Simulation summary

ordered BaMg0.75Cd0.25 (Im-3m) was studied in PET-OMat-S (machine-learned potential), where its formation energy per atom equals -0.1 eV per atom.
SnCu3O5 (Pna21) was studied in r²SCAN+U, where its shear modulus of elasticity equals 53 GPa and its tensile modulus equals 142 GPa.
Within HSE06, InHgCl (I4/mmm) is found to have a calculated energy gap of 0.0 eV.
Within r²SCAN+rVV10, the CaP(10-10)/cubic GaN(110) interface is found to have an ideal work of separation of 1.92 J/m^2, a minimum interfacial distance of 1.76 Å and an interface dipole potential step ΔV of -2.29 eV.
Au (Im-3m) was studied in HSE06, where its calculated energy gap equals 0.0 eV. As measured, Au (Fm-3m) has a band gap of 0 eV (a metal, no gap).
Within r2SCAN, In4ScLa3 (P4/mmm) is found to have a lanthanum 5d density of states at the Fermi energy per eV per lanthanum atom of 0.69, a lanthanum 4f density of states at the Fermi energy per eV per lanthanum atom of 0.093, a scandium 3d density of states at the Fermi energy per eV per scandium atom of 0.76, an indium 5s density of states at the Fermi energy per eV per indium atom of 0.050 and an indium 5p density of states at the Fermi energy per eV per indium atom of 0.25.
Ce3PbK3S8 (R-3m) was studied in r²SCAN+rVV10, where its minimum Ce–S interatomic distance equals 2.75 Å, its minimum Pb–S interatomic distance equals 2.93 Å and its minimum K–S interatomic distance equals 3.18 Å.
La3AsP (C2/m) was studied in HSE06, where its volume per atom equals 33 Å^3/atom.
Within HSE06, BeI2O6 (C2/c) is found to have a calculated smallest direct gap of 4.95 eV, a calculated band gap with SOC of 4.91 eV and a calculated SOC-corrected minimum direct gap of 4.91 eV.
Within r2SCAN, La2Rh4AuSb3 (P-4m2) is found to have an elastic constant C11 of 167 GPa, an elastic constant C12 of 83.1 GPa, an elastic constant C13 of 123 GPa, an elastic constant C33 of 169 GPa, an elastic constant C44 of 42.5 GPa and an elastic constant C66 of 20.2 GPa.
non-crystalline Ga–In–Se (13 at.% Ga, 8 at.% In and 79 at.% Se) was studied in r²SCAN+rVV10 (remark: a learned potential made the glass; this method failed its lab check; its conductivities tend to be low), where its Allen–Feldman (AF) thermal conductivity at T = 300 K equals 0.154 W/(m K) and its thermal diffusivity at 300 K equals 0.112 mm²/s.
Cu_i migration in MoS2 (bulk 2H, charge state +1) was studied in CCSD(T) embedded in RPA+ (remark: The program warned of gap_may_close; The program warned of embedding_orbital_count_uncertain and gap_may_close; this method missed its lab check), where its migration barrier in the (0 0 1) plane equals 0.51 eV.
BiBa3N (P63/mmc) was studied in r²SCAN+rVV10, where its % change in a per 1% change in cell volume equals 0.36 and its percentage change in lattice constant c for a volume change of 1% equals 0.28.
Within r2SCAN, AgCu4Sr2As3 (P-4m2) is found to have an interband part of Im ε(ω) at a photon energy of 0.5 eV of 14, an interband part of Im ε(ω) at a photon energy of 0.75 eV of 15, an interband part of Im ε(ω) at a photon energy of 1 eV of 11, an interband part of Im ε(ω) at a photon energy of 1.25 eV of 15, an interband part of Im ε(ω) at a photon energy of 1.5 eV of 15 and an interband part of Im ε(ω) at a photon energy of 2 eV of 18.
SnTiCaBaO6 (F-43m) was studied in HSE06, where its formation energy per atom equals -2.7 eV per atom.
Within r2SCAN, IrScBiO6 (P-31c) is found to have a bulk modulus divided by modulus of rigidity of 2.05, a speed of sound (longitudinal) of 5.19 km s⁻¹, a transverse speed of sound of 2.82 km s⁻¹, a mean sound speed of 3.15 km s⁻¹, a Debye temperature TD of 397 K and a κL,min of 1.1 W/(m K).
Within r2SCAN, In2Ca2Sr2N (I41/amd) is found to have a Sr-site Vzz of -17.5 ×10²¹ V/m², a η of the EFG at Sr of 0.05, an absolute value of eQV_zz/h at the strontium nucleus of 129 MHz, a highest Sr NQR frequency of 21.5 MHz, a Ca-site Vzz of -5.15 ×10²¹ V/m² and a η of the EFG at Ca of 0.22.
Within r2SCAN, GaPd2U (Pnma) is found to have a uranium 6d density of states at the Fermi energy per eV per uranium atom of 0.40, a uranium 5f density of states at the Fermi energy per eV per uranium atom of 1.04, a palladium 4d density of states at the Fermi energy per eV per palladium atom of 0.14, a gallium 4s density of states at the Fermi energy per eV per gallium atom of 0.042 and a gallium 4p density of states at the Fermi energy per eV per gallium atom of 0.32.
Within r2SCAN, BaCu2SnS4 (P3121) (at 300 K) is found to have a cutoff frequency for 50% of the phonon heat transport of 31 cm-1 and a cutoff frequency for 90% of the phonon heat transport of 56 cm-1.
ordered Mg4.5Hg0.5Al2Se8 (C2) was studied in HSE06, where its calculated band gap with SOC equals 2.72 eV.
Within r²SCAN+rVV10, a configurationally random alloy of Hf0.256W0.744S2 (R3m) (remark: The semilocal gap was 0.11 eV narrower at other k-points than at the end members' valleys, so the gap is too wide by about that) is found to have a formation energy per atom of -1.0 eV per atom.
AlPd6Nb (P4/mmm) was studied in r2SCAN, where its shear modulus of elasticity equals 88.2 GPa, its tensile modulus equals 230 GPa, its Poisson's ratio ν equals 0.31, its density equals 10.6 g/cm^3, its hydrostatic bulk modulus equals 198 GPa and its AU equals 0.41.
Within r²SCAN shifted to the HSE06 gap, K3TlSe2O8 (P-3m1) is found to have a refractive index n (λ → ∞) of 1.71, an electronic dielectric constant of 2.93, an index of refraction n for 589 nm light of 1.74, a static electronic birefringence of 0.038, a birefringence at 589 nm of 0.041 and a constringence of 32.
K2CoO6H6 (R-3) was studied in r²SCAN+U, where its E(VB) − E(VB−1) in the spin channel of the valence-band maximum equals 0.00 eV.
Within r2SCAN, Zn3Pt4Mg2 (C2/m) is found to have a density of states at the Fermi energy including spin-orbit interaction of 0.29 per eV per atom and a cohesive energy with SOC of 3.80 eV per atom.
A Mg atom occupying a Li lattice site (Mg_Li) in ReLi5O6 (C2/m) (4g site at (0, 0.32, 0), under growth conditions most favorable to the defect) was studied in r²SCAN with HSE06 band edges (remark: further charges may be stable; Its formation energy is below zero at every Fermi level, so either the crystal takes up this defect in bulk, or a competing phase that would limit it isn't listed), where its formation energy at the VBM for charge state +1 equals -3.13 eV and its formation energy at the VBM for charge state 0 equals -0.46 eV.
Within SCAN, VHf3C2N2 (P4mm) (remark: doubtful: the run may have ended in a false, metastable or unconverged electronic or spin state) is found to have an electronic density of states near the Fermi level (within about 0.2 eV) of 0.419 states/eV per atom and a max. atomic spin moment ms of 0.021 μB.
Rb2NaNpO4 (P2/m) was studied in r2SCAN, where its effective density of states in the valence band at 300 K equals 1.3e+21 cm^-3, its E(VB) − E(VB−1) in the spin channel of the valence-band maximum equals 0.48 eV and its separation of the valence-band edges of the two spin channels equals 1.71 eV.
Within r2SCAN, InMn4Ti5 (P4/mmm) is found to have an interband part of Im ε(ω) at a photon energy of 3 eV of 23 and an interband part of Im ε(ω) at a photon energy of 5 eV of 10.
Within BEEF-vdW, V3BaO8 (C2/m) ((001)-plane biaxial strain: +1%) is found to have an electron spin polarization in an energy window around EF of 90.75 % and a max. atomic spin moment ms of 0.863 μB.
Within r2SCAN, ZrRhCu2 (I4/mmm) is found to have an energy of the highest-frequency phonon mode of 30 meV.
MoOBr3Cl (P1) was studied in rev-vdW-DF2, where its formation energy referenced to the I4 phases of MoOBr4 and MoOCl4 equals 1.652 meV atom⁻¹.